Computed values

At the r2SCAN+rVV10 level, cubic ThPdSn (space group F-43m, No. 216) shows a magnetic moment of 0.00 μB/atom.

According to PET-OMAD-S (machine-learned potential), hcp scandium (space group P63/mmc, No. 194) (remark: without LO-TO splitting) has a highest zone-center phonon of 190 cm-1. Experiment gives it a highest zone-centre phonon of 230.5 cm⁻¹ (inelastic neutron scattering).

According to DFT (LDA), cubic thallium antimonide (space group Pm-3m, No. 221) has a volume of 26.7 Å³/atom. Measurements on TlSb (Pm-3m) find a volume of 28.76 Å³/atom (diffraction).

At the PET-OMAD-S (machine-learned potential) level, tetragonal Ca2ZnN2 (space group I4/mmm, No. 139) shows a lowest optical phonon at the zone centre (negative if imaginary) of 154.3 cm⁻¹, a mean lattice thermal conductivity at 300 K of 9.075 W/(m K), a lattice thermal conductivity across the c axis at 300 K of 8.566 W/(m K), a lattice thermal conductivity along the c axis at 300 K of 10.09 W/(m K) and a mean lattice thermal conductivity at 300 K with a single isotope of each element of 9.441 W/(m K).

At the DFT-PBE level, hexagonal LaRh3Al2 (space group P6/mmm, No. 191) shows a volume of 17.7 Å³/atom.

According to DFT-r2SCAN, Sc2TcCu (space group Fm-3m) has a resistivity at 300 K of 11.4 μΩ cm.

At the DFT-r2SCAN level, orthorhombic ScPtSn (space group Pnma, No. 62) shows a density of 9.99 g/cm³, a cohesive energy of 5.35 eV/atom and a states at Fermi level of 0.45 per eV per atom.

According to DFT-PBEsol, CrB-type CaSi (space group Cmcm) (at 4 GPa) has a resistivity at 300 K of 29.0 μΩ cm. As measured, CaSi (Cmcm) at ambient pressure has a resistivity of 282 μΩ cm (polycrystal, 273 K).

According to PW91, trigonal AlBNP (space group P3m1, No. 156) (+1.6% biaxial strain in the (0001) plane) has a volume of 12.1 Å³/atom.

According to DFT-PBE, tetragonal ordered Mg0.5Zn0.5O (space group I41/amd, No. 141) (remark: or more) has a hole mass in the heaviest direction of 50 mₑ.

According to Stillinger-Weber (force field), zinc-blende ZnS has a longitudinal speed of sound in a polycrystal of 5.137 km/s, a transverse speed of sound in a polycrystal of 2.309 km/s and an elastic Debye temperature of 286.9 K. In experiments on it, the longitudinal speed of sound is 5.31 km/s (sphalerite, mean value for mineral), the transverse speed of sound is 2.776 km/s (295 K, Voigt-Reuss-Hill average of measured elastic constants) and the Debye temperature is 315 K (cubic, 300 K).

According to PBE+D3(BJ), a freestanding sheet of orthorhombic CeLaTe6 (space group Amm2, No. 38) (2 layers) (remark: doubtful) has a cleavage energy of 0.56 J/m2.